Calculated properties

Q: What does r2SCAN+U give for Pu$_{2}$TeF$_{4}$ (R$\bar{3}$m)?
A: The atomic volume is 17 A^3/atom.

Task: estimate the GGA-PBEsol result for intermetallic Ir$_{2}$Pb$_{3}$ (P$\bar{3}$m1).
Answer: atomic volume 22 A^3/atom

Task: estimate the rVV10 result for tellurium trioxide (TeO$_{3}$) (Pnnm).
Answer: atomic volume 12 A^3/atom
As measured, TeO3 (R-3c) has a volume of 11.35 Å³/atom (diffraction).

Task: estimate the GGA-PBEsol result for La2P (Pnnm).
Answer: atomic volume 31 A^3/atom

Q: What does r²SCAN give for intermetallic Mg$_{2}$HfFe$_{9}$ (R$\bar{3}$m)?
A: The atomic volume is 14 A^3/atom.

Task: estimate the r2SCAN+U result for the potassium silver copper fluoride K$_{3}$AgCu$_{2}$F$_{9}$ (P$\bar{1}$).
Answer: atomic volume 14 A^3/atom

Task: estimate the r²SCAN result for FrOH·H$_{2}$O (Cmc2$_{1}$).
Answer: atomic volume 14 A^3/atom

Q: What does GGA-PBEsol give for Ca4Pt4AlCd (Pmmn) (2 + 2 superlattice)?
A: The atomic volume is 21 A^3/atom.

Task: estimate the GFN1-xTB (tight binding) result for B$_{3}$N$_{2}$As (I$\bar{4}$m2) (P = 7.5 GPa).
Answer: atomic volume 8 A^3/atom

Q: What does r²SCAN give for intermetallic MnAuLi (I4mm) (parallel spins)?
A: The atomic volume is 16 A^3/atom.

Task: estimate the r²SCAN result for intermetallic InGa$_{5}$Sn (P4/mmm).
Answer: atomic volume 21 A^3/atom

Task: estimate the r2SCAN+rVV10 result for KCrP$_{2}$Se$_{4}$S$_{3}$ (C2).
Answer: atomic volume 25 A^3/atom